Computed values

Calculations on Al4As7Ga2LiSn (P3m1) with DFT-r2SCAN yield a ΔH_f of -0.53 eV per atom. Calculations on C3Ga3Ti2Zr4 (C2/c) with DFT-r2SCAN yield a n(Ga 4p) per atom summed over filled states of 2.3, a normalized first moment of the occupied Ga 4p projected density of states about E_F of -2.25 eV, a n(C 2p) per atom summed over filled states of 3.3 and a normalized first moment of the occupied C 2p projected density of states about E_F of -3.21 eV. Calculations on Rh 3d5/2 in Ca2RhSr (Cmcm) with DFT-HSE06 yield a binding energy E_B (E_F = 0) of 304.19 eV. With DFT-r2SCAN, we obtain for Ca3In8Mg3 (Immm) a n(In 5s) per atom summed over filled states of 1.3, a normalized first moment of the occupied In 5s projected density of states about E_F of -5.83 eV, a n(In 5p) per atom summed over filled states of 2.6 and a normalized first moment of the occupied In 5p projected density of states about E_F of -2.76 eV. Calculations on C8H24Br3N4O4Pd (C2) with r2SCAN+rVV10 yield an absorptive part of the interband relative permittivity at 3 eV of 1.3 and an absorptive part of the interband relative permittivity at 5 eV of 1.0. Calculations on CaB3O4(OH)3 (P21/c) with r2SCAN shifted to the HSE06 gap yield a zero-frequency electronic refractive index of 1.60, a high-frequency dielectric constant of 2.55, a real part of the complex refractive index at 589 nm of 1.61, an optical birefringence (λ → ∞) of 0.038, a birefringence value (Δn) at λ = 589 nm of 0.039 and an Abbe number V_d of 88. Calculations on rhombohedral Al3B4NdO12 with DFT-r2SCAN yield a gravimetric heat capacity at constant volume (298 K) of 0.634 kJ/(kg K). With DFT-r2SCAN, we obtain for LiNiScSi (F-43m) a magnetization M of 0.00 μB/atom. Calculations on Ba2O4Ti (I4/mmm) with DFT-r2SCAN yield a calculated E_gap of 2.20 eV. Calculations on CrNb4S8 (P63/mmc) with r2SCAN+rVV10 yield a volume of 17.7 Å3/atom. Calculations on Sr2Pd3In (R-3m) with DFT-r2SCAN yield a spectral reflectance R(λ) at 450 nm of 49 %, a spectral reflectance R(λ) at 550 nm of 54 %, a spectral reflectance R(λ) at 633 nm of 64 % and a spectral reflectance R(λ) at 650 nm of 65 %. With DFT-r2SCAN, we obtain for B3MoV (Cmcm) (remark: metallic, and in good metals electrons carry most of the heat) a Pugh's ductility index (B/G) of 1.42, a longitudinal wave speed c_L of 9.40 km s⁻¹, a transverse acoustic velocity of 5.67 km s⁻¹, an average acoustic velocity of 6.27 km s⁻¹, a θ_D of 904 K and a lower limit of lattice thermal conductivity of 2.7 W/m-K. With DFT-r2SCAN, we obtain for AuBa4Pt2 (I-42d) a worst-axis resistivity scaling figure of merit ρ_0 × λ of 35.3 ×10⁻¹⁶ Ω m². Calculations on Th3P4-type Nd3S4 with DFT-r2SCAN yield a volume of 22.6 Å3/atom. In experiments on it, the volume is 22.13 Å³/atom (diffraction). Calculations on the S_O-H_i associate in low quartz (O2Si) with DFT-HSE06 (remark: the host may rearrange around S_O–H_i(+2)) yield a (2+/+) charge transition level above the VBM of 0.15 eV and a (2+/+) charge transition level below the CBM of 7.63 eV. Calculations on CuGd2KS4 (Cmcm) with DFT-r2SCAN yield an energy above hull (E_hull) of 0.0 meV atom⁻¹, a cohesive energy (E_coh) of 4.97 eV per atom and a mass density of 4.86 g/cc.